First-principles data

scheelite-type GdVO₄
functional: r²SCAN
remark: without scattering by spins
lattice thermal conductivity κa at 300 K from r2SCAN BTE calculations: 6.72 W/m·K
lattice thermal cond. κ_latt ∥ b (T = 300 K, r2SCAN, Boltzmann eq.): 6.72 W/m·K
phonon thermal conductivity along the c axis at 300 K from r2SCAN Boltzmann transport calculations: 5.66 W/m·K
isotopically pure average lattice thermal conductivity at 300 K (r2SCAN, BTE): 6.40 W/m·K
r2SCAN Boltzmann-transport lattice thermal conductivity κl along the best-conducting direction at 300 K: 6.72 W/m·K
expt.: GdVO4 (I41/amd): thermal conductivity 8.5 W/(m K) (in the basal plane, 295 K, quasi-one-dimensional flash method), thermal conductivity 9.5 W/(m K) (single crystal, along c, undoped, approximate literature average)

MgCu2-type ZrW₂
functional: r²SCAN
V/N: 19 Å^3/atom
expt.: volume 18.40 Å³/atom (diffraction)

FrK₂Ag₃P₂ [R3̄m, No. 166]
functional: r2SCAN+rVV10 shifted to the HSE06 gap
long-wavelength refractive index: 2.73
optical dielectric constant: 7.44
real part of the complex refractive index at 589 nm: 3.38
optical anisotropy Δn in the long-wavelength limit: 0.125
refractive-index anisotropy at 589 nm: 0.439
direct optical absorption onset E_onset at 1 μm⁻¹: 1.62 eV

NaAgBi₂S₄ [I4̄m2, No. 119]
functional: r²SCAN
dNN(Ag–S): 2.81 Å
dNN(Bi–S): 2.81 Å
dNN(Na–S): 2.81 Å

Ca₃Pt₂ [P3̄m1, No. 164]
functional: r²SCAN
dNN(Ca–Pt): 3.00 Å

weberite-type Ag₂Te₂O₇, (011) slab, terminated by 3 O over O
functional: r²SCAN
WF: 7.0 eV

IrTe2 [C2/m], neutral Ir vacancy, site 2a at 0 0 0, Ir-rich
functional: r²SCAN
energy of formation: 1.3 eV

Hf3Zr3Rh4Cu2 [I4/mmm]
functional: HSE
electronic DOS in a window of about ±0.4 eV centered on the Fermi energy: 0.584 states/eV per atom
highest Gamma-point phonon wavenumber of the calculated cell: 194.0 cm-1

BaRuPF [P4/nmm, No. 129], (101) slab, 11.2-Å-thick slab
functional: EV93
calculated energy band gap: 0.0 eV

Cu₃WO₅ [Pm, No. 6]
functional: r2SCAN+U
largest atom-resolved magnetic moment: 0.58 μ_B
Js: 0.00 T
ferromagnetic stabilization energy relative to the lowest competing magnetic order: -16 meV per magnetic atom

Na₄Ga₃Ge₃O₁₂Cl sodalite
functional: r²SCAN
Ga NQCC (absolute value): 1.94 MHz
frequency of the uppermost Ga NQR line: 0.968 MHz
Vzz at the Ge nucleus: 0.37 ×10²¹ V/m²
germanium electric field gradient (EFG) asymmetry parameter: 0.00
Ge NQCC (absolute value): 1.74 MHz
frequency of the uppermost Ge NQR line: 0.290 MHz

Ca₂HfZrN₄ [P2/m, No. 10]
functional: r²SCAN
average on-site force constant of Ca: 157 N/m
average on-site force constant of Hf: 269 N/m
average on-site force constant of Zr: 269 N/m
average on-site force constant of N: 182 N/m

Ti₆Ni₇Zn₁₆ [Fm3̄m, No. 225]
functional: r²SCAN
dNN(Ni–Zn): 2.38 Å
dNN(Ti–Zn): 2.72 Å

ScGa7N8 [Cm], electrons
functional: r2SCAN + spin-orbit coupling
maximum power factor per unit relaxation time (PF/τ) at 300 K: 1.8 ×10¹⁰ W/(m K² s)
maximum power factor per unit relaxation time (PF/τ) at 600 K: 5.1 ×10¹⁰ W/(m K² s)
maximum power factor per unit relaxation time (PF/τ) at 900 K: 9.1 ×10¹⁰ W/(m K² s)

ordered MgTe₀.₅Se₀.₅ [I4̄2d, No. 122]
functional: r2SCAN and r2SCAN+rVV10
remark: signs depend on the cell's orientation
ionic contribution to the Pockels coefficient r63: -0.55 pm/V
ionic contribution to the Pockels coefficient r41: -0.55 pm/V

C₈H₁₇B₁₀NO [P2₁, No. 4]
functional: r2SCAN+rVV10
K/μ: 2.44
longitudinal wave speed cL: 3.64 km/s
transverse speed of sound: 1.87 km/s
Debye-averaged speed of sound: 2.10 km/s
TD: 300 K
lower limit of lattice thermal conductivity: 0.95 W/m·K

CaMn₂(P₂O₇)₂ [P1, No. 1]
functional: r2SCAN+U
shear modulus G: 24.6 GPa
E: 63.3 GPa
transverse contraction ratio: 0.29
crystal density: 2.75 g/cm3
B: 45.9 GPa
Ranganathan–Ostoja-Starzewski anisotropy index: 1.6

CaLaAgGa [F4̄3m, No. 216], using the CaLaCuGa cell parameters
functional: HSE
lowest optical-branch frequency at the BZ center (negative for an imaginary mode): 80.28 cm-1

Ti₃Co₂Cu [P4/mmm, No. 123]
functional: EAM (force field)
B0: 123 GPa

La3SbO7 [Cmcm], electrons
functional: r2SCAN + spin-orbit coupling
maximum power factor per unit relaxation time (PF/τ) at 300 K: 3.3 ×10¹⁰ W/(m K² s)
maximum power factor per unit relaxation time (PF/τ) at 600 K: 8.7 ×10¹⁰ W/(m K² s)
maximum power factor per unit relaxation time (PF/τ) at 900 K: 15 ×10¹⁰ W/(m K² s)

Rb₂AgBi [Cmcm, No. 63]
functional: DFT-LDA
lowest optical-branch frequency at the BZ center (negative for an imaginary mode): 22.69 cm-1

YbBi₂O₄I [P4/mmm, No. 123], T = 600 K
functional: r²SCAN
lattice thermal conductivity along the a axis within a single 100 nm grain: 3.3 W/m·K
grain-interior phonon thermal conductivity parallel to b at 100 nm grain size: 3.3 W/m·K
lattice thermal conductivity along the c axis within a single 100 nm grain: 0.62 W/m·K

Z-phase TaCrN [P4/nmm]
functional: MACE-MPA-0 (machine-learned potential)
lowest optical-branch frequency at the BZ center (negative for an imaginary mode): 74.64 cm-1

SrAgLiGe2 [I-4m2]
functional: r²SCAN
V/N: 21 Å^3/atom

HfZr₂TaN₄ [P2/m, No. 10]
functional: r²SCAN
interband imaginary permittivity ε″ at 3 eV: 1.5
interband imaginary permittivity ε″ at 5 eV: 3.1

Cd₃PbSTe₃ [P3m1, No. 156]
functional: r²SCAN
hole conductivity effective mass (directional harmonic mean): 0.386 m_0

Ca₃Cu₂Zn₃ [Cmcm, No. 63]
functional: r²SCAN
interband imaginary permittivity ε″ at 3 eV: 5.2
interband imaginary permittivity ε″ at 5 eV: 3.2

GeO2 [P42/mnm], Pd migration by the interstitial mechanism, rutile, charge 0
functional: HSE
Em along [0 0 1]: 0.24 eV

ordered TiGe₀.₅Si₁.₅ [C222₁, No. 20]
functional: r²SCAN
Ti 3d PDOS at EF (states/eV/Ti atom): 0.75
Ge 4s PDOS at EF (states/eV/Ge atom): 0.013
Ge 4p PDOS at EF (states/eV/Ge atom): 0.13
Si 3p PDOS at EF (states/eV/Si atom): 0.12

bixbyite In₂O₃, Bi_In, 24d site (0.28, 0, 0.25), growth conditions most favorable to the defect
functional: r2SCAN with HSE06 band edges
remark: further charges may be stable
energy of formation for net charge +2 with the electron chemical potential at the VBM: -2.81 eV
energy of formation for net charge +1 with the electron chemical potential at the VBM: -1.27 eV
energy of formation for net charge 0 with the electron chemical potential at the VBM: 0.55 eV

Y₆Rh₂Ag [Immm, No. 71]
functional: r²SCAN
nearest-neighbour spacing d(Rh–Rh): 2.64 Å
dNN(Y–Rh): 2.71 Å
dNN(Y–Ag): 3.07 Å

K₆Be₄O(CO₃)₆ [R3̄, No. 148]
functional: r²SCAN
shear modulus G: 11.4 GPa
E: 30.4 GPa
transverse contraction ratio: 0.34
crystal density: 2.17 g/cm3
B: 31.3 GPa
Ranganathan–Ostoja-Starzewski anisotropy index: 0.46